Calculated properties

With r²SCAN shifted to the HSE06 gap, we obtain for LiTlIrF6 (C2/c) a calculated onset above band gap of 0.00 eV, an onset of direct absorption at 10 per μm of 3.94 eV, a direct absorption at 589 nm of 3.1 per μm and an efficiency of an ideal solar cell 0.5 μm thick by direct absorption of 13.2 %.
With LAK, we obtain for CaLaCuSe3 (P21/m) (remark: doubtful: it includes the strain energy of another functional's geometry) a formation energy of -1.68 eV per atom.
With GGA-PBEsol, we obtain for Cd<sub>2</sub>HgO<sub>3</sub>(010) (Imm2) (16.2 Å thick film) (remark: doubtful: the gap is so narrow that the bands may be crossed or inverted) a calculated smallest direct gap of 0.063 eV.
With r²SCAN0, we obtain for AuSe (C2/m) a volume of 25.5 Å³ per atom. As measured, it has a volume of 23.02 Å³/atom (diffraction).
With r²SCAN, we obtain for a neutral Ge vacancy in HfGeO4 (I41/a) (Ge-rich) a change of net moment of 0.0 μB.
With HSE06 + SOC, we obtain for electrons in Sn2OF5 (C2/m) a highest power factor over relaxation time (300 K) of 2.9 ×10¹⁰ W/(m K² s), a highest power factor over relaxation time (600 K) of 7.9 ×10¹⁰ W/(m K² s) and a highest power factor over relaxation time (900 K) of 14 ×10¹⁰ W/(m K² s).
Calculations on KAsF6 (R-3m) with r²SCAN (remark: has imaginary modes) yield an electronic permittivity of 1.95, a refractive index of 1.40, a birefringence of 0.013, a reflectance below the gap of 0.027, an electronic polarisability of 6.44 Å³ per formula unit and a highest polar longitudinal frequency of 734 cm-1.
Calculations on HfZrMoNi (P4mm) with GGA-PBEsol yield a lowest optical phonon at the zone centre (negative if imaginary) of 82.33 cm⁻¹.
With vdW-DF2, we obtain for rock-salt CrN (Fm-3m) a spin moment of Cr of 2.20 μB. As measured, it has an ordered moment of 2.4 μB (for Cr, in the orthorhombic phase below the Néel point, by neutron diffraction).
Calculations on CoPt<sub>2</sub> (Cmcm) with r²SCAN yield a shear modulus of 88.6 GPa, a Young's modulus of 236 GPa, a Poisson ratio of 0.33, a density of 17.5 g/cm³, a hydrostatic bulk modulus of 230 GPa and a universal anisotropy index of 0.67.
With LAK, we obtain for Sc2RhZn (Fm-3m) a calculated band gap of 0.00 eV.
Calculations on Ti<sub>4</sub>Ni<sub>4</sub>In<sub>2</sub>BiSb (I-4) (under biaxial strain of -1% in the (001) plane) with SOGGA11 yield a volume of 18.4 Å³ per atom.
Calculations on NaGaH4 (Cmcm) with r²SCAN yield a rms displacement at 298 K (H, a) of 0.265 Å, a rms displacement at 298 K (H, b) of 0.221 Å and a rms displacement at 298 K (H, c) of 0.262 Å.
With r²SCAN+rVV10, we obtain for C<sub>13</sub>H<sub>14</sub>ClN (P2<sub>1</sub>) an energy above hull of 162 meV/atom, a cohesive energy of 4.89 eV/atom and a density of 1.28 g/cm³.
Calculations on La vacancy in La2NBr2F (Ibam) with r²SCAN with HSE06 band edges (remark: further charges may be stable) yield a zero phonon line (electron capture at charge +2) of 1.92 eV, a relaxation energy (electron capture at charge +2) of 0.95 eV, a mean phonon energy (electron capture at charge +2) of 92 meV, a classical barrier to nonradiative capture (electron capture at charge +2) of 0.25 eV, an emission peak if radiative (electron capture at charge +2) of 0.97 eV and an emission width at 300 K (electron capture at charge +2) of 0.72 eV.
Calculations on ordered AlP<sub>0.4</sub>Sb<sub>0.6</sub>(100) (Imm2) (6.2 Å thick film) with sX-LDA yield a surface electron affinity of 5.07 eV.